Simulation summary

GGA-PBEsol run on cubic ZrCu3S4 (zirconium copper sulfide) (space group P-43m) finished: lowest zone-center optical phonon frequency (negative if imaginary) = 79.55 cm^-1, electron-phonon coupling constant λ = 0.470, conduction-electron mean free path at 300 K = 2.245 nm
PET-OMat-S (machine-learned potential) run on Ti2Rh4SiGe (space group Cmmm), +1.5% biaxial strain in the (001) plane, other dimensions held finished: lowest zone-center optical phonon frequency (negative if imaginary) = -36.04 cm^-1
GGA-PBEsol run on cubic Laves phase Cr2Nb finished: lowest zone-center optical phonon frequency (negative if imaginary) = 195.6 cm^-1
EAM (force field) run on tetrataenite (FeNi), -1.5% uniaxial strain along [100] finished: lowest zone-center optical phonon frequency (negative if imaginary) = 365.3 cm^-1
PET-OMat-S (machine-learned potential) run on hexagonal HfCu2 intermetallic (space group P6/mmm), +2.25% biaxial strain in the (0001) plane finished: lowest zone-center optical phonon frequency (negative if imaginary) = 104.5 cm^-1
vdW-DF-cx run on tetragonal zircon BVO, +2.25% biaxial strain in the (001) plane finished: lowest zone-center optical phonon frequency (negative if imaginary) = 72.91 cm^-1
HSE run on tetragonal Mg2Mn2SeTe3 (space group P-4m2), on the lattice of Mg2Zn2SeTe3 finished: lowest zone-center optical phonon frequency (negative if imaginary) = 37.24 cm^-1
PET-OMat-S (machine-learned potential) run on trigonal RbNa5P2 (rubidium sodium phosphide) (space group P3m1) finished: lowest zone-center optical phonon frequency (negative if imaginary) = 57.33 cm^-1
GGA-PBEsol run on hexagonal TiIrGe (titanium iridium germanide) (space group P-6m2) finished: lowest zone-center optical phonon frequency (negative if imaginary) = 108.0 cm^-1
r²SCAN run on rhombohedral Mg2Zn3O5 (magnesium zinc oxide) (space group R3m) finished: lowest zone-center optical phonon frequency (negative if imaginary) = 63.55 cm^-1, mean clamped-ion dielectric constant = 3.636, directionally averaged long-wavelength refractive index = 1.907
HSE run on monoclinic Cs3RbAu2P2 (cesium rubidium gold phosphide) (space group Pm) finished: lowest zone-center optical phonon frequency (negative if imaginary) = 22.84 cm^-1
PET-MAD-S 1.6 (machine-learned potential) run on hexagonal Nb4Al3 intermetallic (space group P6/mmm) finished: lowest zone-center optical phonon frequency (negative if imaginary) = 138.4 cm^-1
MACE-MPA-0 (machine-learned potential) run on rhombohedral Al3As3Ga4P4 (space group R3m) finished: lowest zone-center optical phonon frequency (negative if imaginary) = 39.44 cm^-1
MACE-MPA-0 (machine-learned potential) run on tetragonal SrMg2Sn2 intermetallic (space group I4/mmm) finished: lowest zone-center optical phonon frequency (negative if imaginary) = 47.74 cm^-1
r2SCAN+D3(BJ) run on 4H-SnS2 (space group P63mc) finished: lowest zone-center optical phonon frequency (negative if imaginary) = 26.53 cm^-1
GFN1-xTB (tight binding) run on rhombohedral GaAlP2 (gallium aluminum phosphide) (space group R3m), -0.75% biaxial strain in the (0001) plane finished: lowest zone-center optical phonon frequency (negative if imaginary) = 81.94 cm^-1
GGA-PBEsol run on n = 3 Ruddlesden–Popper O10Sr4Ti3, +1% biaxial strain in the (001) plane finished: lowest zone-center optical phonon frequency (negative if imaginary) = -94.33 cm^-1, mean clamped-ion dielectric constant = 5.652, directionally averaged long-wavelength refractive index = 2.377, birefringence Δn (n_e − n_o) = -0.036 [measured: unstrained O10Sr4Ti3 (I4/mmm): electronic permittivity = 4.7 (powder, infrared reflectivity fit)]
MACE-MPA-0 (machine-learned potential) run on tetragonal TiCoPtGa intermetallic (space group I-4m2), at 2 GPa finished: lowest zone-center optical phonon frequency (negative if imaginary) = 110.5 cm^-1
GGA-PBEsol run on rhombohedral Li2KInCl6 (lithium potassium indium chloride) (space group R-3) finished: lowest zone-center optical phonon frequency (negative if imaginary) = 67.20 cm^-1, mean clamped-ion dielectric constant = 2.706, directionally averaged long-wavelength refractive index = 1.645, birefringence Δn (n_e − n_o) = -0.128
rVV10 run on rhombohedral BNbSe (space group R-3m) finished: lowest zone-center optical phonon frequency (negative if imaginary) = 98.11 cm^-1
r²SCAN run on tetragonal CdCuOS (space group P4/nmm), +1.5% biaxial strain in the (100) plane finished: lowest zone-center optical phonon frequency (negative if imaginary) = 22.23 cm^-1
SevenNet-0 (machine-learned potential) run on orthorhombic TaIrZn intermetallic (space group Imm2), on the lattice of TaIrAu (remark: doubtful: it relaxed to a cell whose proportions differ from the given one's by over 8%) finished: lowest zone-center optical phonon frequency (negative if imaginary) = 79.34 cm^-1
MACE-MPA-0 (machine-learned potential) run on Co7Ni2 (space group P-31m) finished: lowest zone-center optical phonon frequency (negative if imaginary) = 116.9 cm^-1
PET-OMat-S (machine-learned potential) run on trigonal Cd3Hg3Se5Te (space group P3m1), -0.5% biaxial strain in the (10-10) plane finished: lowest zone-center optical phonon frequency (negative if imaginary) = 15.26 cm^-1
GGA-PBEsol run on tetragonal CuHf2P3 (copper hafnium phosphide) (space group P-4m2) finished: lowest zone-center optical phonon frequency (negative if imaginary) = 61.36 cm^-1
MACE-MPA-0 (machine-learned potential) run on rhombohedral LiAuH2 (lithium gold hydride) (space group R-3m), -2% uniaxial strain along [11-20] finished: lowest zone-center optical phonon frequency (negative if imaginary) = 217.6 cm^-1
DFT-LDA run on PTe (space group I4/mmm) finished: lowest zone-center optical phonon frequency (negative if imaginary) = 91.32 cm^-1
PET-OMAD-S (machine-learned potential) run on tetragonal AsCu3Se4 (space group I-42m), +1.6% uniaxial strain along [001] finished: lowest zone-center optical phonon frequency (negative if imaginary) = 61.54 cm^-1
HSE run on tetragonal AlLaZnIn2 intermetallic (space group I4mm) finished: lowest zone-center optical phonon frequency (negative if imaginary) = 60.07 cm^-1
HSEsol run on trigonal platinum ditelluride (PtTe2) (space group P-3m1), +1.5% shear strain between [1-100] and [11-20] finished: lowest zone-center optical phonon frequency (negative if imaginary) = 113.7 cm^-1
GGA-PBEsol run on Sc2AlP (space group Cmcm) finished: lowest zone-center optical phonon frequency (negative if imaginary) = 80.05 cm^-1
GGA-PBEsol run on scheelite-type barium molybdate (space group I4_1/a) finished: lowest zone-center optical phonon frequency (negative if imaginary) = 74.81 cm^-1, mean clamped-ion dielectric constant = 3.667, directionally averaged long-wavelength refractive index = 1.915, birefringence Δn (n_e − n_o) = -0.005